r2SCAN+rVV10 predicts that TiGeTe₆ (C2/m, no. 12) has a bulk modulus K of 25 GPa. rev-vdW-DF2 predicts that ordered W₀.₅Mo₀.₅S₀.₂₅Se₁.₇₅ (P3m1, no. 156) (+1.5% (0001) biaxial strain, out-of-plane dimension fixed) has a hole effective mass (harmonic mean over directions) of 1.088 m₀, a strain energy of 6.102 meV per atom and an average in-plane stress (σ_xx + σ_yy)/2 (tensile > 0) of 3.262 GPa. r²SCAN predicts that Zn2Sb (C2/m) (remark: elastically unstable) has an elastic stiffness C11 of 106 GPa, an elastic stiffness C12 of 46.4 GPa, an elastic stiffness C13 of 31.7 GPa, an elastic stiffness C22 of 79.2 GPa, an elastic stiffness C23 of 40.7 GPa and an elastic stiffness C33 of 110 GPa. r²SCAN gives ordered BeTe₀.₅Se₀.₅ (I4̄2d, no. 122) (temperature: 300 K) a phonon frequency at 50% of cumulative κ_lat (grain size 100 nm) of 101 cm^-1 and a phonon frequency at 90% of cumulative κ_lat (grain size 100 nm) of 158 cm^-1. r²SCAN gives wurtzite lithium bromide a density ρ of 2.88 g cm⁻³, an E_hull (compound itself excluded from the hull) of -922 meV per atom and a cohesive energy E_c of 3.20 eV per atom. Experiment gives LiBr (Fm-3m) a density of 3.48 g/cm³ and a cohesive energy of 622.48 kJ/mol (298 K). PBEsol predicts that NbNi₃ (P2₁/m, no. 11) has a V/N of 11.9 Å3/atom. As measured, NbNi3 (Pmmn) has a volume of 12.32 Å³/atom (diffraction). HSE06+BSE predicts that thallium(I) hexafluoroantimonate (TlSbF₆) (C2/m, no. 12) has a lowest direct exciton binding energy of 2.540 eV, a lowest optically allowed excitonic transition energy of 3.503 eV and a n at 589 nm including e–h interaction of 1.618. r2SCAN+U gives Cr(SeO₃)F (P1̄, no. 2) a Cr-projected ⟨ω_ph⟩ of 315 cm^-1, a Se-projected ⟨ω_ph⟩ of 260 cm^-1, an O-projected ⟨ω_ph⟩ of 455 cm^-1 and a F-projected ⟨ω_ph⟩ of 301 cm^-1. r²SCAN gives Y₂Ru₂B₂C (C2/m, no. 12) a ΔH_f of -0.57 eV per atom. PBEsol predicts that LaAlHfO₅ (C2/c, no. 15) has a ΔH_f of -3.37 eV per atom. r2SCAN+U and HSE06 gives La2MnTiO6 (P21/c) a highest longitudinal-optic (LO) polar mode frequency of 666 cm^-1. r²SCAN gives a vanadium atom occupying a Nb lattice site in Ti₃NbN₄ (Pm3̄m, no. 221) (1 out of 4) a D(E) averaged from about 0.4 eV below to about 0.4 eV above E_F of 0.464 states/eV per atom. HSE06 gives Ca₈Cd₃Ag (P422, no. 89) a V/N of 34.1 Å3/atom. r²SCAN gives V_Te× in indium tellurate (In₂TeO₆) (P321, no. 150) (Wyckoff position 2d (1/3, 2/3, 0.49), Te-rich conditions) a change in total magnetic moment of 0.0 μB. r²SCAN predicts that SrCu₂Sn₂Bi₄ (P2/m, no. 10) has a calculated band gap of 0.00 eV. PBEsol gives Pd₂ZrPb₃ (Fmm2, no. 42) a ΔH_f of -0.22 eV per atom. r²SCAN predicts that monoclinic bismuth sesquioxide has an average on-site IFC (Bi) of 211 N/m and an average on-site IFC (O) of 128 N/m. r2SCAN+rVV10 gives KTl₂TaCl₈ (P1̄, no. 2) a mean atoms-in-molecules (AIM) charge on K of 0.88 e, a mean atoms-in-molecules (AIM) charge on Tl of 0.74 e, a mean atoms-in-molecules (AIM) charge on Ta of 2.60 e and a mean atoms-in-molecules (AIM) charge on Cl of -0.62 e. r²SCAN gives Zr₂FePdSb₂ (I4̄2d, no. 122) a V_zz(Zr) of -2.42 ×10²¹ V/m², a η_Q(Zr) of 0.81, an absolute value of eQV_zz/h at the zirconium nucleus of 10.3 MHz, a frequency of the uppermost Zr NQR line of 2.81 MHz, a V_zz(Fe) of 0.44 ×10²¹ V/m² and a η_Q(Fe) of 0.00. r²SCAN gives Na₂LaYTe₄ (P2/m, no. 10) a ΔH_f of -1.63 eV per atom. r²SCAN gives 27R-carborundum an elastic stiffness C11 of 525 GPa, an elastic stiffness C12 of 109 GPa, an elastic stiffness C13 of 51.2 GPa, an elastic stiffness C33 of 575 GPa, an elastic stiffness C44 of 173 GPa and an elastic stiffness C14 of 6.1 GPa. r²SCAN gives TaCoB (P2₁/m, no. 11) a Ta 5d projected DOS at the Fermi level (states/eV per Ta atom) of 0.29, a Co 3d projected DOS at the Fermi level (states/eV per Co atom) of 0.62 and a B 2p projected DOS at the Fermi level (states/eV per B atom) of 0.13. r2SCAN+rVV10 predicts that KAtBr₂ (R3̄m, no. 166) has an in-plane electron effective mass m*_ab of 1.7 m₀ and a m_e*[001] of 0.29 m₀. r2SCAN+rVV10 gives C18H17ClFNOS (P21) a mean atoms-in-molecules (AIM) charge on F of -0.69 e.